{"formula": "Au3Ga4SiSr2", "sg": "P-4m2, No. 115", "case": "(112) facet, AuGa termination above Sr2AuGa2Si", "xc": "r²SCAN", "surface energy [J/m2]": 0.76}
{"formula": "Fe2IrSi", "sg": "Immm, No. 71", "xc": "r²SCAN", "magnetization M [μ_B/atom]": 1.38}
{"formula": "tetragonal FLaO", "sg": "P4/nmm, No. 129", "lab value": "FLaO (CaF2 type, Fm-3m): density = 6 g/cm³ (X-ray density from lattice constants, X-ray diffraction)", "xc": "r²SCAN", "shear modulus G [GPa]": 51.9, "elastic modulus (E) [GPa]": 135, "Poisson's ratio σ": 0.30, "density [g/cm^3]": 5.97, "bulk modulus under hydrostatic loading [GPa]": 114, "universal anisotropy index A^U": 0.35}
{"formula": "B1 SeY", "lab value": "volume = 23.76 Å³/atom (diffraction)", "xc": "PBEsol", "average volume per atom [Å3/atom]": 23.0}
{"formula": "Sb3Y3Zr2", "sg": "P63/mcm, No. 193", "xc": "r2SCAN+rVV10", "computed band-gap energy [eV]": 0.00}
{"formula": "AlAu3V12", "sg": "Pmmm, No. 47", "xc": "r²SCAN", "density of states at the Fermi energy including spin-orbit interaction [per eV per atom]": 1.01}
{"formula": "Cl3CsRb2", "sg": "Immm, No. 71", "xc": "r2SCAN+rVV10", "hole eff. mass (b direction) [m0]": 0.81, "hole mass along the a-axis [m0]": 17, "c-axis hole mass m_h,c [m0]": 20}
{"formula": "H-LaBO3", "sg": "P21/m", "case": "interstitial O", "xc": "r2SCAN with HSE06 band edges", "remark": "further charges may be stable", "(0/1+) CTL above the VBM [eV]": 0.59, "(0/1+) CTL below the CBM [eV]": 5.66, "(2−/0) CTL above the VBM [eV]": 1.85, "(2−/0) CTL below the CBM [eV]": 4.40}
{"formula": "Cl6Na2Ti", "sg": "R-3, No. 148", "xc": "r2SCAN+rVV10 shifted to the HSE06 gap", "static index of refraction (electronic only)": 1.89, "optical permittivity ε_opt": 3.58, "index of refraction at 589 nm": 1.98, "long-wavelength birefringence": 0.003, "double refraction for 589 nm light": 0.015, "Abbe number": 12}
{"formula": "InRh4Y3", "sg": "R-3m, No. 166", "xc": "r²SCAN", "ε_2^inter(3 eV)": 10, "ε_2^inter(5 eV)": 11}
{"formula": "Sr2Cu4Zn3Ga", "sg": "P-4m2", "xc": "r²SCAN", "copper 3d occupation number per atom": 9.8, "centre of gravity of the occupied Cu 3d states with respect to the Fermi energy [eV]": -3.08, "zinc 3d occupation number per atom": 10, "centre of gravity of the occupied Zn 3d states with respect to the Fermi energy [eV]": -7.38, "gallium 4s occupation number per atom": 1.6, "centre of gravity of the occupied Ga 4s states with respect to the Fermi energy [eV]": -6.16}
{"formula": "Sc8Zr", "sg": "Fmm2, No. 42", "xc": "r²SCAN", "magnetization M [μ_B/atom]": 0.27}
{"formula": "Sr2MgAg3", "sg": "Cm", "xc": "r²SCAN", "silver 4d occupation number per atom": 9.9, "centre of gravity of the occupied Ag 4d states with respect to the Fermi energy [eV]": -5.00}
{"formula": "Lu2NiO4", "sg": "P21, No. 4", "xc": "r2SCAN+U", "maximum atomic magnetic moment μ_max [μ_B]": 1.67, "magnetization [T]": 0.00, "E(lowest non-FM order) − E(FM) [meV per magnetic atom]": -39}
{"formula": "wurtzite GaSb", "sg": "P63mc", "case": "electrons", "xc": "HSE06 with spin–orbit coupling", "Seebeck coefficient at room temperature and a carrier concentration of 1e+18 cm⁻³ [μV/K]": -290, "Seebeck coefficient at room temperature and a carrier concentration of 1e+19 cm⁻³ [μV/K]": -113, "Seebeck coefficient at room temperature and a carrier concentration of 1e+20 cm⁻³ [μV/K]": -76}
{"formula": "Br6CaSn2", "sg": "C2/m, No. 12", "xc": "r2SCAN+rVV10", "hole eff. mass (b direction) [m0]": 0.73, "effective hole mass along a direction 2° from the a axis [m0]": 0.98, "m* of holes at 2° from the normal to (001) [m0]": 12}